Computed values

Q: What does mBJ give for polar orthorhombic zirconium(IV) oxide (under biaxial strain of +1% in the (100) plane)?
A: The computed smallest valence-to-conduction band gap at the same k-point is 4.908 eV.
In experiments on unstrained ZrO2 (monoclinic, P21/c), the smallest direct gap is 5.3 eV (electron energy loss spectroscopy).

Task: estimate the r²SCAN+rVV10 result for cubic sodium tetraselenophosphate [I-43m].
Answer: formation energy per atom -0.90 eV atom⁻¹

Q: What does PBEsol give for ThIrP [P-6m2]?
A: The average volume per atom is 19.4 Å³/atom.

Task: estimate the HSE06 result for disodium peroxide [P-6m2].
Answer: computed minimum direct band gap 3.88 eV

Q: What does r²SCAN+D4 give for NOBr3 [P21/m]?
A: The crystal density is 3.19 g/cc and the energy above the lowest-energy combination of other phases is 116 meV per atom.

Q: What does PBEsol give for LiCu2VS4 [P-42m] (temperature: 300)?
A: The lattice thermal conductivity along the most conductive direction at 300 K from the Boltzmann transport equation with PBEsol is 10.63 W m⁻¹ K⁻¹, the smallest principal value of the PBEsol lattice thermal conductivity tensor at 300 K is 2.86 W m⁻¹ K⁻¹, the lattice thermal conductivity anisotropy ratio (max/min) at 300 K in PBEsol is 3.7, the κl,avg (300 K, isotopically pure, BTE, PBEsol) is 8.12 W m⁻¹ K⁻¹, the mean frequency-normalised phonon broadening at 300 K from Boltzmann transport with the PBEsol functional is 1.9 % and the thermal-conductivity-weighted median phonon mean free path Λ50 at 300 K (Boltzmann transport, PBEsol) is 77.9 nm.

Task: estimate the r2SCAN result for CsIr2In6Ga3 [P6/mmm].
Answer: average volume per atom 22.8 Å³/atom

Task: estimate the PBE result for C14 HfMn2.
Answer: magnetization M 0.39 μB/atom

Q: What does HSE06 give for GaAl(BO3)2 [P2/c]?
A: The average volume per atom is 8.2 Å³/atom.

Task: estimate the r2SCAN result for YFeCo [Imma].
Answer: crystal density 7.00 g/cc, energy above the lowest-energy combination of other phases 72 meV per atom, E_coh per atom 4.58 eV atom⁻¹ and electronic DOS g(EF) 0.51 per eV per atom

Q: What does r2SCAN give for TiTa4C5 [I4/mmm]?
A: The magnetization M is 0.00 μB/atom.

Q: What does PET-OMAD-S (machine-learned potential) give for fluorite-type lanthanum dihydride [Fm-3m]?
A: The lowest q = 0 optical phonon frequency ν_opt (minus sign if imaginary) is 606.4 1/cm.